{"compound": "La1 P2 Rh1 Ru1", "space_group": "I-4m2", "method": "r²SCAN", "heat of formation [eV per atom]": -1.19}
{"compound": "Al10 Gd1 Ru2", "space_group": "Cmcm", "system": "(111) surface plane, 2 Al termination above 2 Al and GdAl and, on the other side, 2 Al termination above Al", "method": "r²SCAN", "surface energy γ̄ (mean of top and bottom surfaces) [J m-2]": 1.73, "tensile surface stress averaged over both faces and all in-plane directions [N/m]": 1.3}
{"compound": "BiGaAl2S6", "space_group": "C2/c", "method": "HSE", "electronic dielectric constant": 5.31, "n": 2.30, "birefringence": 0.367, "electronic zero-frequency reflectivity R(0)": 0.156, "clamped-ion polarisability [Å³ per formula unit]": 34.3}
{"compound": "defect chalcopyrite zinc aluminum selenide", "method": "DD-r2SCANH", "theoretical electronic band gap [eV]": 3.76, "experimental value": "band gap = 3.52 eV (13 K, optical energy gap)"}
{"compound": "Ni5Pd7", "space_group": "C2/m", "method": "r²SCAN", "average Bader volume per Ni atom [Å³]": 11.1, "average Bader volume per Pd atom [Å³]": 15.1}
{"compound": "Ru2 Sn13", "space_group": "P-1", "method": "r²SCAN", "DOS(E_F) (with SOC) [per eV per atom]": 0.39}
{"compound": "As2 F12 Zn1", "space_group": "P-1", "method": "HSE06+D3(BJ)", "theoretical electronic band gap [eV]": 6.85}
{"compound": "TiS2", "space_group": "P63mc", "system": "+1.6% biaxial strain in the (0001) plane", "method": "rev-vdW-DF2", "theoretical smallest direct gap [eV]": 0.424}
{"compound": "Mn3 Na1 O12 V4", "space_group": "C2/m", "method": "r2SCAN+U", "reflectivity (450 nm) [%]": 18, "reflectivity (550 nm) [%]": 13, "reflectivity (633 nm) [%]": 21, "reflectivity (650 nm) [%]": 23}
{"compound": "Li3CmS3", "space_group": "R-3", "method": "HSE", "theoretical E_g^dir [eV]": 4.22, "theoretical E_g^SOC [eV]": 3.61}
{"compound": "Co7 Li4 O16", "space_group": "P21", "method": "r²SCAN", "isotropic shear modulus μ (Hill approximation) [GPa]": 57.46, "E_VRH [GPa]": 148.7, "maximum local spin moment [μ_B]": 2.761, "Hill-averaged Poisson ratio": 0.294, "v_L (polycrystal) [km s⁻¹]": 6.614, "polycrystalline shear wave velocity [km s⁻¹]": 3.572}
{"compound": "KScBi2O6", "space_group": "R3", "system": "R3 order with 50% unlike pairs", "method": "HSE", "heat of formation [eV per atom]": -1.75}
{"compound": "magnesium oxide (MgO)", "space_group": "Pm-3m", "system": "at a pressure of 4 GPa", "method": "LMBJ", "harmonic mean of the directional hole effective masses [m₀]": 1.206}
{"compound": "In9 Ni13", "space_group": "C2/m", "method": "r²SCAN", "average Bader charge of Ni [e]": -0.28, "average Bader charge of In [e]": 0.41}
{"compound": "As2 P1 Sb1", "space_group": "P4mm", "method": "r²SCAN", "nearest-neighbour As–P distance [Å]": 2.34, "nearest-neighbour Sb–As distance [Å]": 2.65}
{"compound": "Mg3La on c-BN(001)", "method": "r2SCAN with HSE06 band edges", "remark": "this method failed its lab check", "n-SBH [eV]": 4.42, "p-SBH [eV]": 1.36}